Computed values

| crystal | space group | case | theory | remark | result | experiment |
|---|---|---|---|---|---|---|
| 1T-SnSe2 | P-3m1 | - | GW (G₀W₀@PBE) | - | computed band gap 0.7 eV | band gap = 1.0 eV |
| SrMgBiSb | P4/nmm | - | r²SCAN+rVV10 | - | energy of formation -0.8 eV/atom | - |
| ordered CdS0.5Te0.5 | P-4m2, tetragonal | - | PBE+D3(BJ) | - | volume 30 Å³/atom | - |
| Ir3Sn3B | P-62m | - | DFT (r2SCAN) | - | energy of formation -0.1 eV/atom | - |
| ThFe2Si2 | I4/mmm, tetragonal | - | r²SCAN, from the optical spectrum | - | plasma energy of the free electrons 2.57 eV | - |
| TiAgCuW | P4mm | - | DFT (PBEsol) | - | elastic constant C33 220.6 GPa; elastic constant C44 63.62 GPa; Drude plasma energy (mean over directions) 4.832 eV; Drude plasma energy (in the basal plane) 5.234 eV; Drude plasma energy (along c) 3.904 eV; resistivity times mean free path, ρλ (mean over directions) 9.317 10⁻¹⁶ Ω m² | - |
| LaNi2Al5 | Immm | - | DFT (r2SCAN) | - | density 4.78 g/cm³; energy above competing phases -33 meV/atom; cohesive energy 4.54 eV/atom; states at Fermi level 0.31 per eV per atom | - |
| rhodium vanadate (RhVO4) | P-1, triclinic | - | hybrid DFT (HSE06) | - | computed least direct gap 1.36 eV | - |
| Sc3Cu2Be13 | P6/mmm, hexagonal | - | DFT (PBE) | - | volume 11 Å³/atom | - |
| cubic K2SnCl6 | Fm-3m | - | r²SCAN+rVV10 | - | density 2.82 g/cm³; energy above competing phases 6 meV/atom; cohesive energy 3.25 eV/atom | density = 2.71 g/cm³ (cubic) |
| B1 strontium selenide | - | - | PBE0@PBE | - | computed band gap 3.8 eV | band gap = 3.81 eV (NaCl type, single crystal, 2 K, indirect, X conduction band to Γ valence band) |
| Pt2Te3 | R-3m, rhombohedral | wavelength: 633, thickness: 10 | r²SCAN, from the optical spectrum | - | plasma energy of the free electrons 3.69 eV | - |
| CrMoCl6 | Fdd2 | - | r²SCAN+U+rVV10 | - | volume 24 Å³/atom | - |
| PH2Cl2 | P1, triclinic | - | r²SCAN+D4 | - | net moment 0.0 μB/atom | - |
| HoRu2P2 | I4/mmm, tetragonal | - | DFT (r2SCAN) | 4f moments left out | net moment 0.0 μB/atom | - |
| Li2HgCl4 | I-42m, tetragonal | - | r²SCAN+rVV10 | - | volume 24 Å³/atom | - |
| RbPb2IO6 | R3 | - | r²SCAN, of the electrons alone, at long wavelengths | - | birefringence 0.039; refractive index 2.230 | - |
| YAg2Al | Fm-3m, cubic | - | DFT-LDA | - | volume 19 Å³/atom | - |
| tetragonal WSi2 | I4/mmm | Hf substituting for W, 1 in 9 | DFT (PBE) | - | density of states within about 0.4 eV of the Fermi level 0.206 states/eV per atom | - |
| CuFeCl4 | P-42c, tetragonal | - | r²SCAN+U | - | density 2.91 g/cm³; energy above competing phases 57 meV/atom | - |
| cadmium orthotellurate (Cd3TeO6) | R-3, rhombohedral | - | DFT (r2SCAN) | - | net moment 0.0 μB/atom | - |
| SrAc2ThO6 | P-3m1, trigonal | - | DFT (r2SCAN) | - | density 8.41 g/cm³; energy above competing phases 42 meV/atom; cohesive energy 6.79 eV/atom | - |
| alpha-Sn | Fd-3m | +0.75% biaxial strain in the (110) plane | PW91 | - | volume 37 Å³/atom | unstrained Sn (Fd-3m): volume = 34.19 Å³/atom (diffraction) |
| BiVC2 | P63mc | sheet, 2 layers | DFT-LDA | doubtful: the gap is so narrow that the bands may be crossed or inverted | computed smallest direct gap 0.692 eV | - |